Calculated properties

r²SCAN gives Ce3Os in Pnma a bulk modulus −V(∂P/∂V) of 29.4 GPa.
r2SCAN+U predicts that CaNiScO4 in P-1 has a volume per atom of 10.8 Å³ per atom.
r²SCAN gives InS in R3m a calculated electronic band gap of 0.85 eV. As measured, InS (Pnnm) has a band gap of 1.9 eV (single crystal, 300 K, optical measurements).
HSE06 predicts that a (010)-oriented surface of Ba3(CO3)Cl4 in Pnma (terminated by Cl over Ba and O, from the bulk band edges) has a surface electron affinity (EA) of 0.06 eV.
r2SCAN with HSE06 band edges gives substitutional terbium on the neodymium site (Tb_Nd) in matlockite-type NdOCl (in the growth environment that most promotes this defect) (remark: further charges may be stable) a formation energy ΔE_f with the Fermi level at the center of the bandgap of 0.08 eV.
r²SCAN gives a (021)-oriented surface of Co6Al5Si in Cmmm (terminated by half a layer of Co over Al, Co, Al and Co) an electron work function of 4.31 eV.
r²SCAN gives RbSrPO4 in Pnma a valence-band separation E_v1 − E_v2 of 0.00 eV.
r2SCAN with HSE06 band edges predicts that substitutional manganese on the zirconium site (Mn_Zr) in Ruddlesden–Popper Ba3Zr2O7 (remark: further charges may be stable) has a N_unpaired (q = 0) of 3, a N_unpaired (q = -1) of 4 and a N_unpaired (q = -2) of 5.